Measured properties

TiO2 (rutile, P42/mnm, 6 atoms per cell) | experimental | cell volume 62.45 Å³, or 10.41 Å³ per atom
La3WCl3O6 (P63/m, 26 atoms per cell, 295 K, diffraction) | experimental | cell volume 416.1 Å³, or 16.01 Å³ per atom
Y4Ga12Fe (Im-3m, 34 atoms per cell, 298 K, diffraction) | experimental | cell volume 628.3 Å³, or 18.48 Å³ per atom
TaCu3S4 (P-43m, 8 atoms per cell, powder) | experimental | cell volume 166.7 Å³, or 20.84 Å³ per atom
NpI4O12 (P42/n, 34 atoms per cell, 193 K, diffraction) | experimental | cell volume 517.9 Å³, or 15.23 Å³ per atom
Ho3Sc2Ga3O12 (cubic garnet, Ia-3d, 160 atoms per cell, 300 K, combined powder XRD and neutron diffraction) | experimental | cell volume 1942 Å³, or 12.13 Å³ per atom
Ti2Ag2P2S11 (Pnma, 68 atoms per cell, 293 K, diffraction) | experimental | cell volume 1406 Å³, or 20.68 Å³ per atom
Li2CuSn (F-43m, 16 atoms per cell, diffraction) | experimental | cell volume 247.9 Å³, or 15.49 Å³ per atom
Rb2ZnH12Se2O14 (P21/c, 62 atoms per cell, 293 K, diffraction) | experimental | cell volume 724.7 Å³, or 11.69 Å³ per atom
C5H6O2N2S (P-1, 32 atoms per cell, 123 K, diffraction) | experimental | cell volume 331.3 Å³, or 10.35 Å³ per atom
CoTe6O13 (R-3, hexagonal axes, 120 atoms per cell, 298 K, diffraction) | experimental | cell volume 1698 Å³, or 14.15 Å³ per atom
FeCO3 (R-3c, hexagonal axes, Z = 6, diffraction) | experimental | cell volume 293.2 Å³, or 9.77 Å³ per atom
Pt3Pb (Pm-3m, 4 atoms per cell, diffraction) | experimental | cell volume 66.82 Å³, or 16.71 Å³ per atom
Dy2Ni2In (Cmmm, Z = 2, polycrystal, 295 K, X-ray powder diffraction) | experimental | cell volume 202.3 Å³, or 20.23 Å³ per atom
LuAlO3 (P63/mmc, Z = 2) | experimental | cell volume 118.8 Å³, or 11.88 Å³ per atom
PdBi2O4 (CuBi2O4 type, P4/ncc, 28 atoms per cell, X-ray diffraction) | experimental | cell volume 439.1 Å³, or 15.68 Å³ per atom
PuZn2 (Cu2Mg type, Fd-3m, 24 atoms per cell, Pu-rich) | experimental | cell volume 467.3 Å³, or 19.47 Å³ per atom
ZrP2 (distorted PbCl2 type, orthorhombic, Pnma, 12 atoms per cell, Pnma setting, powder XRD) | experimental | cell volume 199.4 Å³, or 16.62 Å³ per atom
PrPS4 (I41/acd, Z = 16, diffraction) | experimental | cell volume 2306 Å³, or 24.02 Å³ per atom
C6H9O4N5 (P-1, Z = 2, 298 K, diffraction) | experimental | cell volume 450.9 Å³, or 9.39 Å³ per atom
H2C2BrN (P-1, Z = 8, 174 K, diffraction) | experimental | cell volume 656.9 Å³, or 13.69 Å³ per atom
Ru7B3 (Th7Fe3 type, P63mc, 20 atoms per cell) | experimental | cell volume 227.7 Å³, or 11.38 Å³ per atom
ThTl (Pbcm, Z = 12, diffraction) | experimental | cell volume 701.1 Å³, or 29.21 Å³ per atom
Zr (ω, P6/mmm, 3 atoms per cell, 298 K, metastable, retained after high pressure) | experimental | cell volume 68.28 Å³, or 22.76 Å³ per atom
BeH8N2O10 (I-42d, 84 atoms per cell, diffraction) | experimental | cell volume 846.5 Å³, or 10.08 Å³ per atom
PrN (Fm-3m, 8 atoms per cell, diffraction) | experimental | cell volume 135.4 Å³, or 16.93 Å³ per atom
V5Si3 (hexagonal, Mn5Si3 type, P63/mcm, Z = 2, phase marked (C) in the table) | experimental | cell volume 213.5 Å³, or 13.34 Å³ per atom
ZrO2 (cubic, Fm-3m, 12 atoms per cell, 298 K, in oxidized Zr(Cr0.4Fe0.6)2 powder, XRD Rietveld) | experimental | cell volume 132.7 Å³, or 11.06 Å³ per atom
NiO (R-3m, hexagonal axes, Z = 3, 2 K, neutron powder diffraction) | experimental | cell volume 54.36 Å³, or 9.06 Å³ per atom
Mg2TiO4 (cubic spinel, Fd-3m, 56 atoms per cell, ceramic, as sintered, X-ray diffraction) | experimental | cell volume 603.4 Å³, or 10.77 Å³ per atom
Yb2Ga9Pd3 (C2/c, 56 atoms per cell, 298 K, diffraction) | experimental | cell volume 952.1 Å³, or 17.00 Å³ per atom
Ce2Co5B2 (P63/mmc, 36 atoms per cell, diffraction) | experimental | cell volume 453 Å³, or 12.58 Å³ per atom